Calculated properties

* Zn3Al2Ge3P8 (I-43m): HSE06 calculated bandgap energy 1.42 eV
* CoRhGa2 (Fm-3m): r2SCAN net magnetization 0.00 μB/atom
* Mg2NiCr3S8 (R-3m): r2SCAN ⟨q_Bader⟩(Mg) 1.67 e, ⟨q_Bader⟩(Ni) 0.85 e, ⟨q_Bader⟩(Cr) 1.43 e, ⟨q_Bader⟩(S) -1.06 e
* Zr2S3 (R-3): r2SCAN Zr-4d N(EF) per eV per Zr atom 0.81, S-3p N(EF) per eV per S atom 0.084
* Ta3VMn2 (P4/mmm): r2SCAN density of states at the Fermi level with spin-orbit coupling 0.51 per eV per atom, cohesive energy including spin-orbit coupling 5.70 eV atom⁻¹
* TmCoO3 (thulium cobaltite) (Pnma): r2SCAN+U (remark: without LO-TO splitting) highest-frequency Γ mode without LO–TO splitting 686 1/cm
* AuCr2HS4 (P-6m2): r2SCAN H NQCC (absolute value) 0.028 MHz, highest NQR transition frequency for H 0.021 MHz
* KCmSiSe4 (P21): r2SCAN+rVV10 dNN(Si–Se) 2.24 Å, dNN(Cm–Se) 2.95 Å, dNN(K–Se) 3.30 Å
* β-PbF2(111) deposited on cubic Si(111): r2SCAN+rVV10 with HSE06 band edges valence band discontinuity ΔEv (positive if higher in PbF2) -2.96 eV, conduction band discontinuity ΔEc (positive if higher in PbF2) 1.35 eV
* C10H16ClN3O3 (P-1): r2SCAN+rVV10 E(VB) − E(VB−1) 0.19 eV
* CsSrCl3 (P4/mbm): r2SCAN+rVV10 Sr NQCC (absolute value) 7.49 MHz, highest NQR transition frequency for Sr 1.25 MHz
* calcite calcium carbonate, at 7.5 GPa: PBEsol (remark: without LO-TO splitting) highest-frequency Γ mode without LO–TO splitting 1474 1/cm [expt.: CaCO3 (calcite, R-3c): highest zone-centre phonon = 1440 cm⁻¹ (powder, film, micro-Raman)]
* Mg5RhAu2In2 (P4/mbm): r2SCAN ratio of absorption cross-section to particle volume for a small sphere suspended in water at wavelengths of 400 to 700 nm 14 μm²/μm³, ratio of absorption cross-section to particle volume for a small sphere suspended in water at wavelengths of 700 to 1350 nm 2.5 μm²/μm³
* MnAu (P4/mmm): PBEsol max. current spin polarization P_max over all directions (e–ph scattering only) 0.00 %, magnitude of the average transport spin polarization (electron–phonon scattering only) 0.00 %, intrinsic (phonon-limited) resistivity along the easy transport direction at 300 K 18.68 μΩ-cm
* Ca4ReN5 (I4): r2SCAN + spin-orbit coupling valence-band spin splitting Δv 21 meV, linear spin-splitting coefficient for holes 0.20 eV Å, conduction band spin-splitting energy 100 meV
* Nb3Fe8Ni (R3m): r2SCAN DOS(EF) 0.96 per eV per atom
* Mn2CoNi2PtAl2 (P-4m2): r2SCAN reflectivity for light of wavelength 450 nm 39 %, reflectivity for light of wavelength 550 nm 48 %, reflectivity for light of wavelength 633 nm 44 %, reflectivity for light of wavelength 650 nm 44 %
* ScAl4As5 (I-4), on the lattice of GaAl4As5: r2SCAN softest optical mode frequency at q = 0 (negative if unstable) 93.13 1/cm, mean electronic dielectric constant ε∞ 8.422, long-wavelength index of refraction (isotropic average) 2.902, extraordinary minus ordinary refractive index -0.001
* BeZn6S4Te3 (Cm): AK13 calculated largest Eg near the Fermi energy 2.325 eV, calculated E_gap (HOMO-LUMO) 2.325 eV
* Ba2CuAuN (P21/m): HSE06 calculated band-gap energy (incl. SOC) 0.00 eV
* Ti2Zn5Sn (Pbam): r2SCAN density of states at the Fermi level with spin-orbit coupling 0.41 per eV per atom
* Rb2U2O7 (rubidium diuranate) (P21/c): r2SCAN electron mass parallel to the b-axis 4.3 m_e, electron mass parallel to the c-axis 5.0 m_e
* YMg2Ga2 (I4/mmm): r2SCAN energy width ΔE of the hyperbolic window 0.00 eV, average interband ε₂ between 800 and 2500 nm 41
* K3BrCl2 (P-3m1): an optimally tuned hybrid (PBE-based) tuned short-range Hartree–Fock exchange fraction 53.8 %, spread of the Wannier function used for tuning 1.79 Å²
* PtGaAl4 (I41/amd): r2SCAN dNN(Pt–Al) 2.54 Å, dNN(Ga–Al) 2.62 Å
* HgGa2SiP4 (I-4), (103) surface: r2SCAN surface energy σ 0.80 J m⁻²
* SrLa4 (I4/mmm): r2SCAN slope of ln(magnetic moment) vs. ln(volume) 1.25, bulk modulus (K) 20.5 GPa
* NdMg12 (I4/mmm): r2SCAN average volume per atom 23.9 Å³ per atom [expt.: volume = 24.24 Å³/atom (diffraction)]
* Na2CaOsCl8 (P2/m): r2SCAN+rVV10 Os spin moment magnitude (with SOC) 1.09 Bohr magnetons
* Pa-3 PtAs2(100) on Ima2 Sr2In2O5(100): r2SCAN+rVV10 shortest film–substrate distance 1.75 Å
* Ta2PdS6 (C2/m): r2SCAN+SOC (remark: doubtful: it includes the strain energy of another functional's geometry) formation enthalpy -0.99 eV atom⁻¹
* Sm3O4F (R-3m), temperature: 300: r2SCAN lattice thermal conductivity along the c axis at 300 K (BTE, r2SCAN) 2.78 W/m-K